formula; symmetry; system; method; remark; result; experimental value
LaLuHg2; Fm-3m; -; isotropic Eliashberg theory in PBEsol; -; isotropic Eliashberg Tc 1.9 K; -
rhombohedral Re2Mo3C4; R3m; -; DFT-r2SCAN; -; E_f -0.08 eV per atom; -
SrCd3Ge; I4mm; -; DFT-r2SCAN; -; "highest Γ-point phonon frequency without LO–TO splitting 191 cm-1; minimum optical vibrational frequency 64 cm-1; frequency of Sr vibrating in phase with its periodic images 91 cm-1"; -
hexagonal VNbN2; P-6m2; -; PET-OMAD-S (machine-learned potential); -; E_f -1.32 eV per atom; -
hexagonal UOF2; P63/mmc; -; r2SCAN+rVV10; -; net magnetic moment μ 0.00 μB/atom; -
orthorhombic Cr2VGe2; Pbcm; -; DFT-r2SCAN; -; "volumetric mass density 6.65 g/cm3; cohesive energy 3.90 eV per atom; total DOS at the Fermi energy 0.29 per eV per atom"; -
double perovskite LuLiCs2Cl6; -; -; r2SCAN+rVV10; -; net magnetic moment μ 0.00 μB/atom; -
hexagonal Ti3PtN2; P63/mmc; -; DFT-PBEsol; -; "ξ_clean 547 nm; λep⟨(ħω)²⟩ 725 meV²; defect-free London length λL 59 nm; Allen–Dynes logarithmic average frequency 27.4 meV"; -
CsCl-type MgPd; Pm-3m; -; DFT-r2SCAN; -; "D(E) averaged from about 0.2 eV below to about 0.2 eV above EF 0.408 states/eV per atom; isotropically averaged Drude plasma energy 7.803 eV; direction-averaged ρλ 8.046 10⁻¹⁶ Ω m²"; -
tetragonal Si2H6S; I41md; -; r2SCAN+D4; -; volumetric mass density 0.60 g/cm3; -
HgTaSeS2; -; sheet; HSE06@PBE; -; ionization potential (IP) 6.61 eV; -
monoclinic ordered Bi2Se1.5Te1.5; P2/m; 2D sheet, 1L nanosheet; DFT (LDA); -; cleavage energy 0.33 J/m²; -
monoclinic Hf2MgS4; C2/m; -; DFT-r2SCAN; -; volume 19.7 Å³/atom; -
chalcopyrite AlAgTe2; -; -; PET-OMAD-S (machine-learned potential); -; "stiffness matrix element C44 22.32 GPa; Poisson's ratio (Voigt–Reuss–Hill average) 0.345; polycrystalline P-wave velocity 3.583 km s⁻¹; polycrystalline shear wave velocity 1.741 km s⁻¹; elastic-constant Debye temperature TD 187.4 K"; -
tetragonal V2AlS4; I41md; transition: Néel; r2SCAN fit to orders; -; "paramagnetic Curie temperature θp by total-energy mapping of magnetic orders 98 K; spin-wave bandwidth (total-energy mapping method) 166 meV; magnon velocity vm by energy-mapping analysis 16.3 km s⁻¹"; -
rhombohedral NaNCO; R3m; -1% isotropic strain within the (11-20) plane; AM05; -; volume 14.6 Å³/atom; unstrained NaNCO (R3m): volume = 13.93 Å³/atom (diffraction)
monoclinic In2AlCu3O6; C2/m; -; PET-OMAD-S (machine-learned potential); -; volume 12.3 Å³/atom; -
monoclinic Fe3Hg2O2F7; C2/m; -; PBE+U; -; "highest magnetic moment on any atom 4.00 Bohr magnetons; saturation magnetization 0.00 T; energy by which FM order is favored over the best competing order -158 meV per magnetic atom"; -
B2 InLa; -; -; PET-OMAD-S (machine-learned potential); -; volume 29.3 Å³/atom; -
tetragonal AlIn2P2As; I-4m2; -; DFT-PBEsol; -; calculated E_gap 0.86 eV; -
rock-salt SrO; Fm-3m; at 12 GPa; r2SCAN+D3(BJ); -; volume 15.5 Å³/atom; SrO (Fm-3m) at ambient pressure: volume = 17.18 Å³/atom (diffraction)
wurtzite InAs; -; -; DFT-HSE06; -; calculated E_gap 0.24 eV; InAs (wurtzite, P63mc): band gap = 0.48 eV (nanostructure, 10 K, polarized photocurrent spectroscopy)
trigonal WTiN; P3m1; -; DFT-r2SCAN; without LO-TO splitting; highest Γ-point phonon frequency 596 cm-1; -
tetragonal BeSO4; I-4; -; DFT-PBEsol; without LO-TO splitting; highest Γ-point phonon frequency 1093 cm-1; -